Calculations on the (10-10) surface of delta′-niobium nitride [#194] with DFT-r2SCAN yield a work function Φ of 3.7 eV. In experiments on NbN (phase not stated), the work function is 3.92 eV.
Calculations on V3MoN2 [P3m1] with PBEsol+DMFT yield a max. long-lived d moment (PM state) of 0.175 μB, a max. instantaneous d moment of 1.813 μB and a QP mass enhancement of 1.267.
Calculations on ScRhIn [#63] with DFT-r2SCAN yield an E_f of -0.8 eV per atom.
With DFT-r2SCAN, we obtain for Zr2Ag [#63] a bare intraband plasma frequency ħω_p of 3.56 eV, a lowest unscreened intraband plasma energy over electric-field directions of 3.20 eV, a lowest bulk plasmon energy of 12.84 eV, a localized surface plasmon resonance quality factor −ε1/ε2 at 633 nm of 0.28, an absorptance averaged over the solar spectrum in the opaque limit of 38 % and a visible transmittance T_vis at a film thickness of 10 nm of 23 %.
Calculations on hole-type charge carriers in SiAsSe [#52] with r2SCAN + SOC yield a maximum power factor per unit relaxation time (PF/τ) at 300 K of 13 ×10¹⁰ W/(m K² s), a maximum power factor per unit relaxation time (PF/τ) at 600 K of 20 ×10¹⁰ W/(m K² s) and a maximum power factor per unit relaxation time (PF/τ) at 900 K of 21 ×10¹⁰ W/(m K² s).
With DFT-r2SCAN, we obtain for ScZr6N8 [Fm-3m] a bulk modulus K of 239 GPa.
With DFT-r2SCAN, we obtain for Ni3Sb [#221] a total spin magnetization with SOC of 0.27 μB per formula unit.
With r2SCAN+U, we obtain for La4MgMo2O12 [#2] a magnetic moment of 0.0 Bohr magnetons per atom.
With r2SCAN + SOC, we obtain for Ba2ZrTaS6 [P21/c] (remark: The undoped crystal's own electrons and holes change the coefficient by 10 μV/K or more up to 10²¹ per cm³ at 300 K, up to 10²¹ at 600 K and up to 10²¹ at 900 K, and the second set's often at heavier doping and lower temperature too. Those values, of which some even have their sign reversed, hang on the overlap, and on giving electrons and holes the same relaxation time. r2SCAN can close a real gap. HSE06 gives these bands no gap) a Seebeck coefficient α without doping (third most conductive axis, T = 300 K) of -10 μV K⁻¹, a Seebeck coefficient α without doping (third most conductive axis, T = 600 K) of -21 μV K⁻¹ and a Seebeck coefficient α without doping (third most conductive axis, T = 900 K) of -30 μV K⁻¹.
With HSE06+D3(BJ), we obtain for Hf3PtS7Se [#156] an E_f of -1.5 eV per atom.
With DFT-r2SCAN, we obtain for NaLi2SiF8 [#10] a hull distance of 45 meV atom⁻¹, an E_coh per atom of 4.34 eV per atom and a ρ of 2.83 g/cm^3.
With DFT-r2SCAN, we obtain for TiSnF6 [#9] a high-frequency relative permittivity of 2.90, a lowest zone-centre optical mode frequency of 11 cm^-1, a highest Γ-point phonon frequency including LO–TO splitting of 721 cm^-1 and a mean polar phonon frequency of 32 cm^-1.
Calculations on a film of Fm-3m Co2MnAl (110) on Fm-3m Ca (110) with r2SCAN+rVV10 yield a work of separation W_sep of 2.08 J m-2, a shortest distance across the interface of 2.72 angstrom and a contact potential difference Φ(film) − Φ(substrate) of 2.00 eV.
With DFT-HSE06, we obtain for interstitial Ti in HfTiO4 [P-1] (remark: further charges may be stable) an emission linewidth at 300 K for hole capture by the +3 charge state of 0.68 eV.
Calculations on CaPtGeO6 [P-31c] with DFT-r2SCAN yield a magnitude of the Ge quadrupole coupling constant of 12.7 MHz, a highest NQR transition frequency for Ge of 2.11 MHz, an EFG tensor eigenvalue Vzz for O of 8.53 ×10²¹ V/m², an O quadrupolar asymmetry parameter ηQ of 0.41, a magnitude of the O quadrupole coupling constant of 5.28 MHz and a highest NQR transition frequency for O of 1.54 MHz.
With DFT-r2SCAN, we obtain for Sc6PTe3S2 [#12] an elastic tensor component C11 of 147 GPa, an elastic tensor component C12 of 42.6 GPa, an elastic tensor component C13 of 53.9 GPa, an elastic tensor component C22 of 148 GPa, an elastic tensor component C23 of 54.7 GPa and an elastic tensor component C33 of 148 GPa.
Calculations on YScZn2 [#225] with DFT-r2SCAN yield a per-atom electron population of the occupied Y(4d) states of 2.8, an occupied Y 4d band centre relative to EF of -1.85 eV, a per-atom electron population of the occupied Sc(3d) states of 1.9, an occupied Sc 3d band centre relative to EF of -1.45 eV, a per-atom electron population of the occupied Zn(3d) states of 9.9 and an occupied Zn 3d band centre relative to EF of -7.21 eV.
With revPBE, we obtain for gadolinium gallium garnet [#230] an elastic stiffness coefficient c33 of 231 GPa, an elastic stiffness coefficient c44 of 78.0 GPa and an elastic stiffness coefficient c66 of 78.0 GPa. As measured, it has a C44 of 90.4 GPa (garnet).
Calculations on CsAgCdSe2 [I-4m2] with BLYP yield a V/N of 33 Å³ per atom.
With DFT-r2SCAN, we obtain for plutonium disilicide [#191] (remark: not the ground state; doubtful: the cell isn't fully relaxed) a V/N of 19 Å³ per atom. Experiment gives PuSi2 (I41/amd) a volume of 17.99 Å³/atom (diffraction).
Calculations on Bi3TcO7 [#4] with DFT-r2SCAN yield a per-atom electron population of the occupied O(2p) states of 5.0 and an occupied O 2p band centre relative to EF of -3.94 eV.
Calculations on Sc4AuSbO [#63] with DFT-r2SCAN yield a maximum ρλ over the transport axes of 94.9 ×10⁻¹⁶ Ω m².
Calculations on Ag2AsGaO4 [#164] (on the lattice of Ag2InGaO4) with DFT-HSE06 yield a theoretical bandgap of 1.2 eV.
Calculations on CuGeF6 [#2] with DFT-PBEsol yield a lowest ω_opt(Γ) (< 0 if imaginary) of 102.4 cm^-1.